| Compound | Symmetry | Case | Method | Remark | Cell volume per atom [Å³ per atom] | experiment |
|---|---|---|---|---|---|---|
| Ti3Co2Au3 intermetallic | P-62m, no. 189 | 8 GPa | EAM (force field) | - | 15.4 | - |
| lithium tin fluoride Li2SnF6 | P321, no. 150 | - | PET-MAD-S 1.6 (machine-learned potential) | - | 11.2 | - |
| iron iridium gallium silicide Fe4Ir2GaSi | P-4m2, no. 115 | - | r2SCAN | - | 12.6 | - |
| cesium sodium mercury bromide CsNaHg2Br6 | R-3, no. 148 | - | r2SCAN+rVV10 | - | 37.8 | - |
| Rb3K3Hg3Te2Se | Imm2, no. 44 | 1 GPa | SevenNet-l3i5+D3(BJ) (machine-learned potential) | doubtful: it relaxed to a cell whose proportions differ from the given one's by over 8% | 33.9 | - |
| magnesium cadmium selenide MgCd2Se3 | P3m1, no. 156 | - | PBEsol | - | 27.5 | - |
| erbium silver telluride ErAgTe2 | P3m1, no. 156 | - | HSE06 | - | 31.6 | - |
| sodium iron oxide Na4FeO3 | P2_1/c, no. 14 | - | r2SCAN+U | - | 14.6 | Na4FeO3 (Cc): volume = 14.99 Å³/atom (diffraction) |